Computed values

We ran HSE06@PBE on K₂Te (Fm-3m) and found that its computed smallest valence-to-conduction band gap at the same k-point is 2.993 eV.
Experimentally, Cd0.25Zn0.75S (alloy, P63mc) has a band gap of 3.2 eV (film, optical absorption). When CdS₄Zn₃ (P3m1) (+1% (0001) biaxial strain) is calculated with hybrid DFT (HSE06), the computed smallest valence-to-conduction band gap at the same k-point is 2.834 eV.